First-principles data

1. CoGaSe3 in Pmn21, no spin: r2SCAN+rVV10 calculated VBM–CBM gap 0.56 eV
2. Na$_2$TlSbF$_6$ in R3, no. 146: r²SCAN hole eff. mass (ab plane) 7.7 m0, c-axis hole effective mass 22 m0
3. GaAl$_7$O$_{12}$ in R$\bar{3}$, no. 148, (0001) surface, top layer GaAl$_3$, then 12 O: r²SCAN surface formation energy 1.70 J m-2
4. Ni14GaAs in P4/mmm: r²SCAN net magnetization 0.54 T, spin polarization at E$_F$ -75 %
5. FrLuTe$_2$ in P6$_3$/mmc, no. 194: mBEEF directionally averaged hole effective mass (harmonic mean) 0.440 m0
6. CuAu-ordered GaAlN$_2$, silicon substituting for aluminum: HSE06 donor level (+1/0) above E$_v$ 4.12 eV, donor level (+1/0) below E$_c$ 0.05 eV
7. Cs3LiP2O7 in C2221: HSE06 calculated lowest direct bandgap 6.50 eV, calculated fundamental gap including spin–orbit effects 6.48 eV
8. In$_2$AsP in P$\bar{4}$m2, no. 115, (1 0 0) surface, top layer InAs, then InP, from the bulk band edges: r2SCAN+rVV10 CBM depth below vacuum 4.63 eV
9. LaMgAl in P$\bar{6}$2m, no. 189: r²SCAN Drude plasma energy ħΩ_p 1.49 eV, v$_F$,rms 3.11 ×10⁵ m/s, ρλ 74.4 ×10⁻¹⁶ Ω m², ω$_p$,min 1.23 eV, maximum plasma frequency 1.90 eV, resistivity × MFP along the best axis 47.6 ×10⁻¹⁶ Ω m²
10. B5N3P2 in Imm2: PBEsol isotropic shear modulus μ (Hill approximation) 228.5 GPa, Hill-averaged Young's modulus 524.5 GPa, Hill-averaged Poisson ratio 0.148, H$_V$ (empirical estimate) 34.50 GPa, longitudinal acoustic velocity (polycrystalline average) 12.92 km/s, transverse acoustic velocity v$_T$ in polycrystalline form 8.309 km/s
11. BiMnInO$_6$ in P$\bar{3}$1c, no. 163: HSE06 size of the largest magnetic moment inside any manganese atomic sphere 2.62 μ_B
12. SrTiN$_2$ in P4/nmm, no. 129, p-type transport: HSE06 with spin–orbit coupling peak relaxation-time-normalized power factor at 300 K 34 ×10¹⁰ W/(m K² s), peak relaxation-time-normalized power factor at 600 K 82 ×10¹⁰ W/(m K² s), peak relaxation-time-normalized power factor at 900 K 120 ×10¹⁰ W/(m K² s)
13. Ra$_3$Am$_2$O$_5$Te in Pmmm, no. 47: r2SCAN shifted to the HSE06 gap refractive index n along [100] at λ = 589 nm 2.16, index of refraction along b at a wavelength of 589 nm 2.14, n$_c$(589 nm) 2.21
14. ZrNbCo$_2$ in P2$_1$/m, no. 11, (0 0 1) surface, top layer Zr, then Co: r²SCAN surface formation energy 2.20 J m-2
15. Ge3SnC4 in Pm: PET-OMAD-S (machine-learned potential) (remark: without LO-TO splitting) ω$_{max}$(Γ) 1128 cm⁻¹
16. SrAuTeO6 in C2: r²SCAN ∂E$_g$/∂p 1.2 meV/GPa, calculated volumetric deformation potential of the energy gap -0.10 eV, calculated V(∂E$_g$^dir/∂V) -0.21 eV, slope of ln(magnetic moment) vs. ln(volume) 0.06, K 85.5 GPa
17. CsVAs$_2$S$_7$ in C2, no. 5: PBEsol volume 26.5 Å^3/atom
18. Dy$_2$Mn$_3$Cu$_9$P$_7$ in P$\bar{6}$, no. 174: r²SCAN formation enthalpy -0.58 eV/atom
19. KH4C2PO6 in P21: r²SCAN (remark: signs depend on the cell's orientation) piezo constant e14 0.03 C/m², piezo constant e16 -0.01 C/m², piezo constant e21 0.07 C/m², piezo constant e22 0.60 C/m², piezo constant e23 0.08 C/m², piezo constant e25 -0.01 C/m²
20. TlAg$_3$MnSe$_4$ in P$\bar{4}$3m, no. 215: r2SCAN+rVV10 net magnetization 0.14 T, spin polarization at E$_F$ 98 %
21. C6H16Al2Cl4N2 in P-1: sX-LDA calculated minimum direct band gap 6.610 eV
22. Sm$_3$Fe$_5$O$_{12}$ in Ia$\bar{3}$d, no. 230: r2SCAN+U total moment (4f moments not included) 5 μB per formula unit, magnetization μ₀M without 4f moments 0.24 T
23. Sr3GeI8 in C222: r2SCAN+rVV10 volume 44.7 Å^3/atom
24. Ti$_3$NbAu$_2$C$_2$ in P3m1, no. 156: r²SCAN 11 component of the elastic stiffness tensor in Voigt notation 284 GPa, 12 component of the elastic stiffness tensor in Voigt notation 126 GPa, 13 component of the elastic stiffness tensor in Voigt notation 117 GPa, 33 component of the elastic stiffness tensor in Voigt notation 318 GPa, 44 component of the elastic stiffness tensor in Voigt notation 48.4 GPa, 14 component of the elastic stiffness tensor in Voigt notation -1.4 GPa
25. BiInSn$_2$Se$_5$ in Cmc2$_1$, no. 36: r2SCAN+rVV10 mean net atomic charge of Bi from Bader analysis 1.14 e, mean net atomic charge of In from Bader analysis 1.09 e, mean net atomic charge of Sn from Bader analysis 0.93 e, mean net atomic charge of Se from Bader analysis -0.82 e
26. LiAc$_3$Ti$_2$O$_9$ in P$\bar{3}$m1, no. 164: HSE06 calculated lowest direct bandgap 4.54 eV, calculated fundamental gap including spin–orbit effects 4.44 eV, calculated minimum vertical band gap in the presence of SOC 4.44 eV
27. MgHfN2 in Pnma: r²SCAN hole effective mass along the b axis 0.20 m0, c-axis hole effective mass 1.1 m0, m*$_h$,a 1.3 m0
28. YCrIn5 in P4/mmm: r²SCAN mean net atomic charge of Y from Bader analysis 1.50 e, mean net atomic charge of Cr from Bader analysis 0.37 e, mean net atomic charge of In from Bader analysis -0.37 e
29. BiSbS$_3$ in Pnma, no. 62: HSE06 with spin–orbit coupling undoped electrical conductivity over relaxation time along the a axis at 900 K 0.0022 ×10¹⁸ per Ω m s, relaxation-time-normalized electrical conductivity of the undoped crystal parallel to the b axis at 900 K 0.0038 ×10¹⁸ per Ω m s, intrinsic σ/τ along c at 900 K 0.00090 ×10¹⁸ per Ω m s
30. BaCo$_2$(PO$_4$)$_2$ in P2$_1$/c, no. 14: r2SCAN+U EFG V$_{zz}$ (Ba) 14.4 ×10²¹ V/m², EFG asymmetry parameter η at the Ba site 0.50, Ba quadrupolar coupling constant C$_Q$ (absolute value) 82.3 MHz, maximum barium nuclear quadrupole resonance (NQR) frequency 42.8 MHz, EFG V$_{zz}$ (Co) -6.12 ×10²¹ V/m², EFG asymmetry parameter η at the Co site 0.12
31. L12 TaRh$_3$: PET-OMat (a learned potential that was trained on PBE), at its own relaxed structure and not DFT's volume 14.8 Å^3/atom; vs experimental value: volume 14.38 Å³/atom (diffraction)
32. TlCaCrCl6 in P-31c, #163: r2SCAN+U+rVV10 formation enthalpy -1.77 eV/atom